Calculated properties

LaTiN2 (space group Pmmn) by HSE06 => calculated electronic band gap 0.00 eV
rutile magnesium fluoride, on the r2SCAN structure by HSE06 => calculated electronic band gap 9.47 eV [measured: optical gap = 11.8 eV (single crystal)]
RuPSe (space group P21/c), +2.25% biaxial strain in the (001) plane, other dimensions held by r²SCAN => calculated electronic band gap 0.41 eV
GaAlN2 (space group No. 156) by DD-r²SCANH with spin-orbit coupling => calculated electronic band gap 4.95 eV
AgIn5Se8 (space group P-42m) by r²SCAN => calculated electronic band gap 0.66 eV [measured: band gap = 1.1 eV (polycrystal, UV-vis absorption edge)]
FeCl2F (space group No. 52) by HSE06 => calculated electronic band gap 2.74 eV
Sr3CoTaO7 (space group Aea2) by HSE06 => calculated electronic band gap 2.46 eV
aluminum oxide (space group No. 60) by r²SCAN => calculated electronic band gap 6.56 eV [measured: Al2O3 (phase not stated): band gap = 8.8 eV]
VTi5C6 (space group No. 12), +1.5% biaxial strain in the (100) plane by TM => calculated electronic band gap 0.00 eV
BaLaPuO6 (space group P-31c) by r²SCAN => calculated electronic band gap 2.11 eV
monoclinic hafnia (space group No. 14), at 4 GPa by HSE06 => calculated electronic band gap 5.73 eV [measured: HfO2 (monoclinic, P21/c) at ambient pressure: band gap = 5.8 eV]
Ba2LaAlS5 (space group No. 36) by r²SCAN+rVV10 => calculated electronic band gap 2.42 eV
BiIn2Te3 (space group No. 71) by r²SCAN+rVV10 => calculated electronic band gap 0.00 eV
Rb3Ac(BO3)2 (space group No. 164) by HSE06 => calculated electronic band gap 4.34 eV
Mg3MoN4 (space group No. 31), -0.75% biaxial strain in the (010) plane by DSH => calculated electronic band gap 5.07 eV
LiSnRuO4 (space group Imma) by r²SCAN => calculated electronic band gap 0.00 eV
Nb4NiPt (space group No. 99) by HISS => calculated electronic band gap 0.00 eV
Yb2BiO2(AsO4) (space group No. 36) by HSE06 => calculated electronic band gap 0.87 eV
Mg2Mo3O8 (space group No. 160) by r²SCAN => calculated electronic band gap 1.58 eV
A-type Y2O3 (space group P-3m1), -2% uniaxial strain along [11-20] by HSE06 => calculated electronic band gap 5.78 eV [measured: unstrained Y2O3 (Ia-3): band gap = 5.6 eV (approximate value)]
natrochalcite NaCu2H3S2O10 by HSE06 => calculated electronic band gap 4.21 eV
Rb2Ca2Si2O7 (space group No. 162) by HSE06 => calculated electronic band gap 6.87 eV
C9H18ClN (space group P21) by HSE06 => calculated electronic band gap 6.72 eV
Al2PSb (space group No. 160) by TASK => calculated electronic band gap 1.36 eV
strontium selenide (space group No. 194) by r²SCAN => calculated electronic band gap 2.85 eV [measured: SrSe (Fm-3m): band gap = 3.81 eV (single crystal, optical spectra)]
Na2ThAs2 (space group No. 164), -1.2% biaxial strain in the (11-20) plane by LC-ωPBE => calculated electronic band gap 6.00 eV
C15H12BrClN2O3 (space group Cc) by HSE06 => calculated electronic band gap 3.26 eV
Ca2InGe (space group No. 38) by r²SCAN => calculated electronic band gap 0.00 eV
IrB (space group F-43m) by HSE06 (remark: without spin-orbit coupling) => calculated electronic band gap 0.47 eV
Mn2Ni3Ga (space group No. 12) by r²SCAN => calculated electronic band gap 0.00 eV
TeAsCl (space group No. 186) by HSE06+D3(BJ) => calculated electronic band gap 1.61 eV
FrSmO2 (space group No. 166) by HSE06 (remark: 4f levels left out) => calculated electronic band gap 3.75 eV